Computed values

r2SCAN + spin-orbit coupling predicts that hole transport in AgIn3As2S2 (space group P-4m2, no. 115) (remark: The undoped crystal's own electrons and holes change the coefficient by 10 μV/K or more up to 10¹⁸ per cm³ at 300 K, up to 10¹⁹ at 600 K and up to 10²⁰ at 900 K, and the second set's often at heavier doping and lower temperature too. Those values, of which some even have their sign reversed, hang on the gap, and on giving electrons and holes the same relaxation time. r2SCAN usually makes a gap too narrow) has an absolute Seebeck coefficient S(T = 900 K) at doping level N = 1e+18 cm⁻³ of -102 μV/K, an absolute Seebeck coefficient S(T = 900 K) at doping level N = 1e+20 cm⁻³ of 280 μV/K and an absolute Seebeck coefficient S(T = 900 K) at doping level N = 1e+21 cm⁻³ of 138 μV/K.

r2SCAN meta-GGA gives the SrZn2P2 (11-20) surface (space group P-3m1, no. 164) (thickness t = 4.0 Å) a VBM depth below vacuum of 4.2 eV. Experimentally, SrZn2P2 (P-3m1) has a surface ionisation energy of 5 eV (powder, photoelectron yield spectroscopy).

r2SCAN+rVV10 with HSE06 band edges gives InSe (0001) [P63/mmc] covered by SiO2 (001) [P41212], coincidence cell 2 a valence-band edge of SiO2 above that of InSe of -3.22 eV and a conduction-band edge of SiO2 above that of InSe of 3.21 eV.

HSE06 + spin-orbit coupling gives In0.4375Ga0.5625P0.3125Sb0.6875/GaSb on GaSb(001) a valence-band edge of In0.4375Ga0.5625P0.3125Sb0.6875 above that of GaSb of -0.114 eV and a computed band gap E_g of GaSb of 0.589 eV.

r2SCAN meta-GGA gives Ga2Se2S (space group Cc, no. 9) a one-dimensional r.m.s. amplitude of vibration of gallium atoms at 0 K of 0.045 angstrom, a one-dimensional r.m.s. amplitude of vibration of selenium atoms at 0 K of 0.046 angstrom and a one-dimensional r.m.s. amplitude of vibration of sulfur atoms at 0 K of 0.052 angstrom.

HSE06 hybrid DFT gives Fe11Ti5O24 (space group P1, no. 1) a max abs(m) in Fe atomic spheres of 3.96 μB and a max abs(m) in O atomic spheres of 0.11 μB.

r2SCAN meta-GGA predicts that B2 FeV (-2% biaxial strain parallel to (001)) (remark: doubtful) has a volume of 12 Å³/atom. In the lab, unstrained FeV (Pm-3m) shows a volume of 12.32 Å³/atom (diffraction).

r2SCAN+rVV10 gives Ba2GdInSe5 (space group Cmc21) (at 300 K) a cutoff frequency for 50% of the phonon heat transport of 36 1/cm and a cutoff frequency for 90% of the phonon heat transport of 89 1/cm.